DFT results

When Mg7(HAsO4)4(AsO4)2 (space group P-1) is calculated with r2SCAN, the shear modulus is 51.1 GPa, the E-modulus is 130 GPa, the Poisson's ratio σ is 0.27, the density is 3.65 g/cc, the bulk modulus B is 93.5 GPa and the universal anisotropy index A^U is 0.23.
We ran r2SCAN on FeCo6 (space group C2/m) and found that its shear modulus is 108 GPa and its E-modulus is 276 GPa.
When Y2Pt2O7 (space group Fd-3m) is calculated with r2SCAN, the shear modulus is 103 GPa, the E-modulus is 266 GPa, the Poisson's ratio σ is 0.29, the density is 8.55 g/cc, the bulk modulus B is 212 GPa and the universal anisotropy index A^U is 0.04.
We ran r2SCAN on SrCu$_4$Ga$_4$ (space group I4/m) and found that its shear modulus is 35.0 GPa, its E-modulus is 92.2 GPa, its Poisson's ratio σ is 0.32, its density is 6.51 g/cc, its bulk modulus B is 84.2 GPa and its universal anisotropy index A^U is 2.8.
When C$_6$H$_{17}$NO$_2$P$_2$ (space group P$\bar{1}$) is calculated with r²SCAN+rVV10, the shear modulus is 6.9 GPa, the E-modulus is 17.8 GPa, the Poisson's ratio σ is 0.29, the density is 1.42 g/cc, the bulk modulus B is 13.9 GPa and the universal anisotropy index A^U is 1.6.
We ran r2SCAN on YScGaSbO$_7$ (space group Ima2) and found that its shear modulus is 92 GPa and its E-modulus is 231 GPa.
We ran r2SCAN on Mn2RuRh (space group P4/mmm) and found that its shear modulus is 98.2 GPa, its E-modulus is 253 GPa, its Poisson's ratio σ is 0.29, its density is 9.55 g/cc, its bulk modulus B is 196 GPa and its universal anisotropy index A^U is 0.80.
We ran r²SCAN+U on chromium niobate (CrNbO$_4$) (space group C2/m) and found that its shear modulus is 73 GPa and its E-modulus is 192 GPa. In experiments on CrNbO4 (alloy, P42/mnm), the shear modulus is 100 GPa and the Young's modulus is 253 GPa.
We ran r²SCAN+D4 on 1T-tantalum disulfide and found that its shear modulus is 31 GPa and its E-modulus is 75 GPa.
We ran r2SCAN on Ti$_5$CoRh$_4$ (space group P4/mmm) and found that its shear modulus is 64.1 GPa, its E-modulus is 172 GPa, its Poisson's ratio σ is 0.34, its density is 8.14 g/cc, its bulk modulus B is 185 GPa and its universal anisotropy index A^U is 0.06.
We ran r2SCAN on spinel cadmium thioaluminate and found that its shear modulus is 36 GPa and its E-modulus is 96 GPa.
We ran r²SCAN+U on CsMnF$_4$·2H$_2$O (space group C2/c) and found that its shear modulus is 9.2 GPa, its E-modulus is 24.1 GPa, its Poisson's ratio σ is 0.31, its density is 3.22 g/cc, its bulk modulus B is 20.2 GPa and its universal anisotropy index A^U is 0.88. In the lab, CsMnF4·2H2O (C2/c) shows a density of 3.19 g/cm³ (monoclinic, C2/c, measured density).
When YFeGe$_2$ (space group P2$_1$/m) is calculated with r2SCAN, the shear modulus is 40.1 GPa, the E-modulus is 105 GPa, the Poisson's ratio σ is 0.31, the density is 6.59 g/cc, the bulk modulus B is 92.9 GPa and the universal anisotropy index A^U is 0.39.
When BaIr3Ga2 (space group P6/mmm) is calculated with r2SCAN, the shear modulus is 76.5 GPa, the E-modulus is 197 GPa, the Poisson's ratio σ is 0.29, the density is 12.9 g/cc, the bulk modulus B is 154 GPa and the universal anisotropy index A^U is 0.09.
When clinoenstatite (magnesium metasilicate) is calculated with r2SCAN, the shear modulus is 58 GPa and the E-modulus is 150 GPa. Experimentally, MgSiO3 (enstatite, orthorhombic pyroxene) has a shear modulus of 75.7 GPa (298 K, isotropic average). Experimentally, MgSiO3 (phase not stated) has a Young's modulus of 90 GPa (ceramic).
We ran r2SCAN on TiPd2Au4 (space group C2/m) and found that its shear modulus is 49.8 GPa, its E-modulus is 136 GPa, its Poisson's ratio σ is 0.37, its density is 15.2 g/cc, its bulk modulus B is 168 GPa and its universal anisotropy index A^U is 0.87.
When W2Be2C3 (space group P63/mmc) is calculated with r2SCAN, the shear modulus is 283.6 GPa.
We ran r2SCAN on ordered ZrGa$_{0.5}$Al$_{2.5}$ (space group Pbam) and found that its shear modulus is 68.7 GPa, its E-modulus is 171 GPa, its Poisson's ratio σ is 0.24, its density is 4.73 g/cc, its bulk modulus B is 111 GPa and its universal anisotropy index A^U is 0.06.
We ran r2SCAN on ordered Hf$_{0.5}$Ti$_{0.5}$O$_2$ (space group P2$_1$/c) and found that its shear modulus is 56 GPa and its E-modulus is 145 GPa.
When Ba$_6$Ag$_2$Zn (space group Fmmm) is calculated with r²SCAN+rVV10, the shear modulus is 9.5 GPa, the E-modulus is 23.9 GPa, the Poisson's ratio σ is 0.26, the density is 4.81 g/cc, the bulk modulus B is 16.5 GPa and the universal anisotropy index A^U is 0.30.
We ran r²SCAN+rVV10 on Ti4GaC2 (space group Cmcm) and found that its shear modulus is 123 GPa and its E-modulus is 301 GPa.
We ran r²SCAN+U on La5CuTi3O15 (space group P3c1) and found that its shear modulus is 80 GPa and its E-modulus is 205 GPa.
When Sn$_3$Te (space group P4/mmm) is calculated with r²SCAN+rVV10, the shear modulus is 29.4 GPa, the E-modulus is 74.2 GPa, the Poisson's ratio σ is 0.26, the density is 6.81 g/cc, the bulk modulus B is 51.8 GPa and the universal anisotropy index A^U is 2.9.
We ran r2SCAN on Gd2YH3O3 (space group Imm2) and found that its shear modulus is 76 GPa and its E-modulus is 191 GPa.